Computed values

formula & space group & case & measured & theory & remark & result \\
\hline
tetragonal Ba$_{2}$HfSe$_{2}$S$_{2}$ & I4/mmm, #139 & $\mathrm{Cr_{Hf}}$ center, at the chemical potential limit most favorable to the defect & - & r2SCAN+rVV10 with HSE06 band edges & further charges may be stable & formation energy with Fermi level at valence band top (charge +2) 1.47 eV; formation energy with Fermi level at valence band top (charge +1) 0.81 eV; formation energy with Fermi level at valence band top (charge 0) 0.79 eV; formation energy with Fermi level at valence band top (charge -1) 1.14 eV \\
NiFe$_{2}$O$_{4}$ (011) [spinel (111)] covered by tetragonal MoO$_{2}$ (101) & - & - & - & r2SCAN+rVV10 & - & shortest distance across 1.89 Å; interface dipole -1.83 eV \\
Li4SeO5 & C2/c & interstitial H, in the growth that favours it most & - & r2SCAN with HSE06 band edges & - & formation energy with Fermi level at valence band top (charge +1) -1.13 eV; formation energy with Fermi level at valence band top (charge 0) 2.03 eV; formation energy with Fermi level at valence band top (charge -1) 5.66 eV \\
beta-SeO2 & Pmc21 & - & - & r2SCAN+rVV10 & - & gap slope with pressure 40.3 meV/GPa; calculated gap slope with log volume -1.06 eV; calculated least direct gap slope with log volume -0.35 eV; hydrostatic bulk modulus 26.4 GPa \\
chalcopyrite zinc silicon nitride & - & - & - & r²SCAN & - & volume 10 Å³ per atom \\
La3CoSiS7 & P63, No. 173 & - & - & r2SCAN and HSE06 & signs depend on the cell's orientation & piezoelectric stress coefficient (e14) -0.01 C/m²; piezoelectric stress coefficient (e15) -0.17 C/m²; piezoelectric stress coefficient (e31) -0.39 C/m²; piezoelectric stress coefficient (e33) 0.91 C/m² \\
orthorhombic Ba$_{3}$Ta$_{2}$O$_{7}$ & Cmmm, #65 & - & - & r2SCAN+rVV10 & - & states at Fermi level with spin-orbit coupling 0.38 per eV per atom \\
B2 TiCo & Pm-3m, #221 & - & - & revTPSS & - & density of states within about 0.4 eV of the Fermi level 0.846 states/eV per atom; spin polarisation near the Fermi level 47.33 %; largest spin moment on one atom 1.019 μB \\
tetragonal MnRuSn$_{4}$ & I4/mcm, #140 & - & - & r²SCAN & - & electrons per atom (filled shells, Mn 3d) 5.5; band centre from the Fermi level (filled shells, Mn 3d) -3.58 eV; electrons per atom (filled shells, Ru 4d) 7.6; band centre from the Fermi level (filled shells, Ru 4d) -2.80 eV; electrons per atom (filled shells, Sn 5s) 1.5; band centre from the Fermi level (filled shells, Sn 5s) -7.73 eV \\
monoclinic La$_{6}$Sb$_{5}$Te & C2/m, #12 & (1 0 -1) surface plane, top layer La$_{6}$Sb$_{5}$Te, then La$_{6}$Sb$_{5}$Te & - & r2SCAN+rVV10 & - & work function 3.5 eV \\
Pm-3m AuZn(100) on I4/mmm Sr2TiO4(001) & - & - & - & r2SCAN+rVV10 & this method failed a lab check: work of separation & work of separation 1.25 J/m² \\
cubic Ba$_{2}$BiInO$_{6}$ & Pn-3, #201 & - & - & r2SCAN shifted to the HSE06 gap & - & refractive index at long wavelengths 2.25; electronic permittivity 5.08; refractive index at 589 nm 2.29; onset of direct absorption at 1 per μm 1.53 eV; calculated onset above band gap 0.41 eV; onset of direct absorption at 10 per μm 2.69 eV \\
orthorhombic HMnOCl & Cmc2$_{1}$, #36 & neutral $\mathrm{Mn_{Cl}}$ center, supercell size: 32 atoms & - & r²SCAN & - & mean outward shift of the defect site's first shell of neighbours 0.043 Å; largest shift of a host atom 0.829 Å \\
Rb3SrCe2O6 & C2/m & - & - & HSE06 & - & sizes of the largest moments within atomic spheres (Ce) 0.88 μB \\
orthorhombic LiGe$_{2}$N$_{3}$ & Cmc2$_{1}$, #36 & absolute temperature 600 K & - & r²SCAN & - & frequency below which heat is carried in 100 nm grains (50%) 125 cm-1; frequency below which heat is carried in 100 nm grains (90%) 269 cm-1 \\
tetragonal Li$_{2}$MnCl$_{4}$ & I-4, #82 & 120-degree spiral spin configuration & - & PBEsol+U & - & magnetic moment 0.0 μB per atom \\
monoclinic C$_{6}$H$_{9}$N$_{3}$S$_{2}$ & P2$_{1}$, #4 & - & - & r2SCAN+rVV10+SOC & - & formation energy -0.1 eV per atom \\
monoclinic Ba$_{3}$B$_{10}$O$_{17}$Br$_{2}$ & C2/c, #15 & - & - & r²SCAN & - & hole mass (along b) 6.6 m_e; hole mass (along a) 11 m_e \\
WP2 & Cmc21 & Al substituting for W, 1 in 12 & - & r²SCAN & - & density of states within about 0.4 eV of the Fermi level 0.200 states/eV per atom \\
rhombohedral BiNi$_{2}$InO$_{6}$ & R3, #146 & - & - & r2SCAN+U & - & sizes of spin moments (with spin-orbit coupling, Ni) 1.67 μB \\
monoclinic NH$_{4}$GaBP$_{2}$O$_{8}$(OH) & P2$_{1}$/c, #14 & - & - & r²SCAN & - & electrons per atom (filled shells, N 2p) 4.2; band centre from the valence band top (filled shells, N 2p) -6.84 eV; electrons per atom (filled shells, H 1s) 0.4; band centre from the valence band top (filled shells, H 1s) -6.93 eV; electrons per atom (filled shells, Ga 4s) 0.5; band centre from the valence band top (filled shells, Ga 4s) -7.30 eV \\
tetragonal ZrTi$_{2}$Pt$_{9}$ & P4/mmm, #123 & $\mathrm{Ta_{Ti}}$ center, 1/4 substitution & - & PET-OMat-S (machine-learned potential) & - & substitution energy 1.0 eV \\
Ca6Ag16N & Im-3m & neutral Ag interstitial, 46-atom cell & - & HSE06 & - & density of states within about 0.4 eV of the Fermi level 0.303 states/eV per atom \\
M-type LuTaO4 & C2/c & Ru substituting for Lu, 1 in 4 & - & optB88-vdW & doubtful & calculated widest gap near the Fermi level 1.078 eV \\
trigonal VRu$_{2}$MoN$_{4}$ & P-3m1, #164 & - & - & PBEsol & - & density of states within about 0.2 eV of the Fermi level 0.798 states/eV per atom \\
SrCrF5 & P212121 & - & - & r2SCAN+U & - & bulk modulus 38 GPa \\
B2 YRh & Pm-3m, #221 & - & formation enthalpy -0.789 eV/atom & PBEsol & - & formation energy -0.8 eV per atom \\
AuGeAs & C2 & at 300 K & - & r²SCAN & - & median free path (heat carriers) 180 nm; median speed (heat carriers) 1.9 km/s; median lifetime (heat carriers) 82 ps \\
rhombohedral Mg$_{3}$Zn$_{4}$S$_{7}$ & R3m, #160 & - & - & PBEsol & - & electron effective mass 0.20 electron masses \\
ScGa3O6 & R3 & - & - & r2SCAN+U & - & bulk modulus 216 GPa \\
tetragonal BaMg$_{2}$Ge$_{2}$ & I4/mmm, #139 & (1 0 0) surface plane, 4.6 Å thick film & - & LDA & doubtful: it includes the strain energy of another functional's geometry & surface energy 1.0 J/m² \\
Ba$_{3}$SiO$_{5}$ (110)/YTaO$_{4}$ (001) heterointerface & - & - & - & r2SCAN+rVV10 with HSE06 band edges & - & valence offset (film less substrate) 1.67 eV; conduction offset (film less substrate) 0.98 eV \\